We ran r²SCAN on 2H-AgGaO2 in P63/mmc and found that its B0 is 160 GPa. Experiment gives AgGaO2 (delafossite, R-3m) a bulk modulus of 172 GPa (powder, high-pressure X-ray diffraction).

We ran MACE-MPA-0 (machine-learned potential) on magnesium lead tin selenide (MgPb₂Sn₂Se₅) in Imm2, no. 44 and found that its lowest optical-branch frequency at the BZ center (negative for an imaginary mode) is -76.46 cm^-1.

When the Nb-Ni-Zn compound NbNiZn in Pmma, no. 51 is calculated with r²SCAN, the imaginary part of the interband dielectric function at 0.5 eV is 43, the imaginary part of the interband dielectric function at 0.75 eV is 43, the imaginary part of the interband dielectric function at 1 eV is 42, the imaginary part of the interband dielectric function at 1.25 eV is 35, the imaginary part of the interband dielectric function at 1.5 eV is 35 and the imaginary part of the interband dielectric function at 2 eV is 31.

We ran r2SCAN+rVV10 on C₁₀H₈Br₂N₂Pb in C2/c, no. 15 and found that its Pb 6p PDOS per atom integrated over occupied states is 1.2, its lead 6p band centre (filled states only, valence band top at zero) is -2.37 eV, its C 2p PDOS per atom integrated over occupied states is 2.8, its carbon 2p band centre (filled states only, valence band top at zero) is -5.34 eV, its Br 4p PDOS per atom integrated over occupied states is 5.5 and its bromine 4p band centre (filled states only, valence band top at zero) is -1.29 eV.

We ran r²SCAN on strontium gallium nitride (Sr₃Ga₃N₅) in P1̄, no. 2 and found that its energy above the convex hull is 0.0 meV atom⁻¹, its energy of cohesion is 4.21 eV atom⁻¹ and its calculated density is 5.34 g/cm^3. Experiment gives it a density of 5.322 g/cm³ (triclinic, calculated from X-ray cell).

When Fe3Rh4Si in I4/mmm is calculated with r²SCAN (remark: metallic, and in good metals electrons carry most of the heat), the B/G is 2.49, the vl is 5.93 km s⁻¹, the transverse elastic wave velocity vt is 3.03 km s⁻¹, the mean sound velocity vm is 3.40 km s⁻¹, the Debye temperature is 429 K and the κ_min is 1.2 W/(m K).

We ran r2SCAN+rVV10 on cristobalite-like GeSe₂ in I4̄2d, no. 122 (300 K) and found that its median heat-carrier MFP is 27 nm, its median phonon group velocity (heat-carrying modes) is 1.6 km s⁻¹ and its median relaxation time of heat-carrying phonons is 16 ps.

We ran HSE06 on barium cobalt silver nitride (Ba₂CoAgN) in P4/mmm, no. 123 and found that its lowest optical-branch frequency at the BZ center (negative for an imaginary mode) is 42.01 cm^-1.

We ran r2SCAN with spin–orbit coupling on holes in orthorhombic SrSnO3 in Pnma and found that its Seebeck coefficient α for a doping density of 1e+18/cm³ at 300 K is 676 μV/K, its Seebeck coefficient α for a doping density of 1e+19/cm³ at 300 K is 478 μV/K, its Seebeck coefficient α for a doping density of 1e+20/cm³ at 300 K is 284 μV/K and its Seebeck coefficient α for a doping density of 1e+21/cm³ at 300 K is 120 μV/K.

We ran r2SCAN+DMFT at 600 K with a fixed double counting on the Co-Sn compound Co₈Sn in I4/mmm, no. 139 (double counting: fixed, bands: r2scan, kelvin: 600) and found that its share of the density of states projected onto magnetic ions at the poorer gap edge in dynamical mean-field theory (0 if there is no gap or a wide band sets it) is 0.00 %.

When the Nb-Mo-Co compound Nb₆Mo₅Co in Immm, no. 71 is calculated with r²SCAN, the computed bandgap energy is 0.00 eV.

We ran r²SCAN on yttrium cobalt germanide (Y₂CoGe₂) in C2/m, no. 12 and found that its plasma frequency is 2.17 eV, its root-mean-square Fermi velocity is 2.50 ×10⁵ m/s, its interconnect figure of merit ρλ is 32.4 ×10⁻¹⁶ Ω m², its minimum plasma frequency is 1.58 eV, its maximum Drude plasma frequency is 2.51 eV and its ρλ along the most favorable axis is 25.6 ×10⁻¹⁶ Ω m².